Computed values

r2SCAN+rVV10 run on LaVO₄(010) covered by Ta(110) finished: minimum distance across the interface d_min = 2.12 Å, interfacial dipole = 1.19 eV
DFT (r2SCAN) run on HoPtSn (#189) finished: average volume per atom = 21.3 Å3/atom [measured: volume = 21.00 Å³/atom (diffraction)]
r2SCAN+rVV10 shifted to the HSE06 gap run on NaTl₂PaTe₄ (#10) finished: theoretical blueshift of the absorption onset from the bandgap = 0.70 eV, photon energy at which the direct absorption coefficient reaches 10 μm⁻¹ = 2.18 eV, optical absorption coefficient for vertical transitions at a wavelength of 589 nm = 5.8 per μm, ideal solar conversion efficiency of a 0.5 micron thick PV cell without phonon-assisted absorption = 15.3 %
hybrid DFT (HSE06) run on (100) MnOF surface (#12), terminated by F over Mn₂O₂, from the bulk band edges finished: surface electron affinity (EA) = 5.41 eV
DFT (r2SCAN) run on SrMgNiGe₂ (#119) finished: average volume per atom = 19.8 Å3/atom
DFT (r2SCAN) run on Ca3Cu4Ga2 (C2/m) finished: interband ε2 at 3 eV = 6.0, interband ε2 at 5 eV = 4.3
r2SCAN+U and PBEsol+U run on Bi3FeO7 (P21) finished: C11 = 165 GPa, C12 = 85.5 GPa, C13 = 73.9 GPa, C22 = 175 GPa, C23 = 66.2 GPa, C33 = 140 GPa
r2SCAN+rVV10 run on Ba6Sb3As (P21/c) finished: C44 = 10.1 GPa, C55 = 4.5 GPa, C66 = 12.9 GPa, C15 = -0.4 GPa, C25 = -1.5 GPa, C35 = 1.0 GPa
strained cells' levels (r2SCAN, without spin-orbit coupling) run on tetradymite-type Bi2Te2Se (R-3m), temperature: 600, bands: hse06, carriers: holes, doping: 19 finished: valence-band deformation potential = 4.7 eV
r2SCAN+rVV10 run on C₃H₁₀BF₄N (#11) finished: N quadrupolar coupling magnitude = 0.986 MHz, highest pure quadrupole resonance frequency of nitrogen = 0.756 MHz
DFT (r2SCAN) run on Bi₂CdO₂Se₂ (#137) finished: principal component of the electric field gradient at the bismuth site = -10.7 ×10²¹ V/m², quadrupole asymmetry parameter for bismuth = 0.42, Bi quadrupolar coupling magnitude = 109 MHz, highest pure quadrupole resonance frequency of bismuth = 17.9 MHz, principal component of the electric field gradient at the cadmium site = -5.35 ×10²¹ V/m², quadrupole asymmetry parameter for cadmium = 0.00
DFT-PBEsol run on Ba₄Mg (#87) finished: frequency of the lowest Γ-point optical mode (negative values denote imaginary frequencies) = 45.04 cm⁻¹